- Dy4Ge3S12 in R3c: r2SCAN mass per unit volume 5.08 g/cc, decomposition energy ΔEd (compound minus competing phases) 19 meV atom⁻¹
- GaTaO4 in I41md: HSE06 calculated band-gap energy 4.05 eV [experiment: GaTaO4 (P2/c): band gap 4.61 eV (powder, diffuse reflectance)]
- Cs2Se3 in Cmc21, orthorhombic: r²SCAN+rVV10 mass per unit volume 4.51 g/cc, decomposition energy ΔEd (compound minus competing phases) -35 meV atom⁻¹, E_coh per atom 2.95 eV/atom
- ordered ScAs0.25P0.75 in Pm-3m, cubic: r2SCAN (remark: doubtful: it includes the strain energy of another functional's geometry) energy of mixing ΔE_mix (reference states: ScAs and ScP, both in space group Fm-3m) 8.324 meV atom⁻¹
- Ta4W5Sn in R-3m, rhombohedral: r2SCAN atomic volume 17.1 Å³/atom
- Cu2CrO5 in I41/a: r2SCAN largest atomic magnetic moment 0.58 Bohr magnetons, saturation magnetisation μ_0M_s 0.00 T, E(lowest non-FM order) − E(FM) -17.8 meV per magnetic atom
- LiSrBr3 in R3c, rhombohedral: r²SCAN, for one domain at 0 K magnitude of the longitudinal piezoelectric coefficient d33 along c 29.5 pC/N
- SrPdBi in P63/mmc, hexagonal: r2SCAN calculated band-gap energy 0.00 eV
- Sr2PbHf3O9 in P4/mmm, tetragonal: MACE-MPA-0 (machine-learned potential) second-order elastic constant C44 77.70 GPa, νH 0.265, isotropic aggregate VP 5.937 km/s, polycrystalline transverse sound velocity 3.358 km/s, Debye temperature (elastic) 458.6 K
- UAuSi in P63/mmc, hexagonal: PBE largest atomic magnetic moment 2.29 Bohr magnetons, saturation magnetisation μ_0M_s 0.00 T, absolute value of the spin polarization at EF 0.0 %, E(lowest non-FM order) − E(FM) -10.7 meV per magnetic atom
- 3C-metallic silver, P = 3 GPa: PBEsol second-order elastic constant C44 61.53 GPa, νH 0.367, isotropic aggregate VP 4.165 km/s, polycrystalline transverse sound velocity 1.907 km/s, Debye temperature (elastic) 252.5 K [experiment: Ag (Fm-3m) at ambient pressure: Poisson's ratio 0.367 (isotropic), transverse speed of sound 1610 m/s (298 K), Debye temperature 215 K (representative value); Ag (fcc, Fm-3m) at ambient pressure: C44 45.5 GPa (single crystal), longitudinal speed of sound 3640 m/s (293 K)]
- Pt6GeSi5 in Pm, monoclinic: PBE mass per unit volume 12.68 g/cc, ⟨dNN⟩ 2.457 angstrom, a-axis lattice constant 6.091 angstrom, cell length b 3.483 angstrom, c-axis length 8.544 angstrom, conventional-cell β 91.25 deg
- Rh4Be7 in P-6m2, hexagonal: r2SCAN ΔHf -0.48 eV/atom
- YNi2B2 in I4/mmm, tetragonal: r2SCAN mass per unit volume 6.44 g/cc, decomposition energy ΔEd (compound minus competing phases) 116 meV atom⁻¹, E_coh per atom 5.64 eV/atom, total DOS at the Fermi energy 0.54 per eV per atom
- La3SnN in Pm-3m: r2SCAN magnetic moment 0.00 Bohr magnetons per atom
- CoMnF6 in P-1, triclinic: r²SCAN+U mass per unit volume 4.02 g/cc
- TaSiC2 in P-4m2, tetragonal: PBEsol lowest ω_opt(Γ) (< 0 if imaginary) 82.69 cm^-1
- MgFe2P2 in I4/mmm, tetragonal: r2SCAN largest atomic magnetic moment 0.95 Bohr magnetons, saturation magnetisation μ_0M_s 0.00 T, absolute value of the spin polarization at EF 0.0 %, E(lowest non-FM order) − E(FM) -5.7 meV per magnetic atom
- alpha-ThSi2-type calcium disilicide: PET-OMAD-S (machine-learned potential) modulus of rigidity (Hill average) 39.81 GPa, VRH-averaged elastic modulus E 98.82 GPa, second-order elastic constant C11 104.5 GPa, second-order elastic constant C12 22.77 GPa, second-order elastic constant C13 43.02 GPa, second-order elastic constant C33 172.3 GPa
- NaAlGeO4 in Cmc21: r2SCAN mass per unit volume 4.75 g/cc, decomposition energy ΔEd (compound minus competing phases) 155 meV atom⁻¹, E_coh per atom 5.13 eV/atom
- rhodium ditelluride in Pnnm, orthorhombic: r²SCAN+rVV10 calculated band-gap energy 0.00 eV [experiment: RhTe2 (pyrite type, Pa-3): band gap 0 eV (a metal, no gap)]
- TiNbB2 in Amm2, orthorhombic: r2SCAN ρ(300 K) 13.6 μΩ-cm
- Be2BO2N in P3m1: PBE atomic volume 6.6 Å³/atom
- ZrTaC2 in P4/mmm, tetragonal: LDA ΔHf -0.84 eV/atom
- L12 TaCo3 in Pm-3m, cubic: PBEsol ρ(300 K) 11.5 μΩ-cm
- dicopper telluride in P6/mmm, hexagonal: r2SCAN mass per unit volume 6.07 g/cc, E_coh per atom 3.27 eV/atom, total DOS at the Fermi energy 0.33 per eV per atom [experiment: Cu2Te (phase not stated): density 7.27 g/cm³, cohesive energy 3.18 eV per atom (heats of formation)]
- K3TlF4 in Pm-3m, cubic: r2SCAN mass per unit volume 4.18 g/cc, decomposition energy ΔEd (compound minus competing phases) 16 meV atom⁻¹
- Hg2MoSe2 in P-3m1: HSEsol mass per unit volume 10.03 g/cc, decomposition energy ΔEd (compound minus competing phases) 26 meV atom⁻¹
- B1 tantalum(IV) carbide, +1.6% equibiaxial strain in (001): LDA lowest ω_opt(Γ) (< 0 if imaginary) 512.2 cm^-1
- lithium metagermanate in C2/c, monoclinic: r2SCAN mass per unit volume 4.58 g/cc, E_coh per atom 4.67 eV/atom [experiment: Li2GeO3 (Cmc21): density 3.53 g/cm³ (294 K)]
- V2OF3 in Cmcm: r2SCAN (remark: the magnetic order is undecided) largest atomic magnetic moment 1.90 Bohr magnetons, saturation magnetisation μ_0M_s 0.84 T, absolute value of the spin polarization at EF 100 %, E(lowest non-FM order) − E(FM) 0.0 meV per magnetic atom
- AgIrF7 in Imma: r2SCAN mass per unit volume 4.80 g/cc, E_coh per atom 3.34 eV/atom, total DOS at the Fermi energy 0.60 per eV per atom